First-principles data

[PBEsol] AgAu2InSb2 (space group P-4m2) (remark: without LO-TO splitting): top zone-centre optical mode = 147 cm⁻¹
[r2SCAN] barite-type CaSO4 (remark: has imaginary modes; without LO-TO splitting): top zone-centre optical mode = 1249 cm⁻¹; vs measured: CaSO4 (Cmcm): highest zone-centre phonon = 1160 cm⁻¹ (Raman)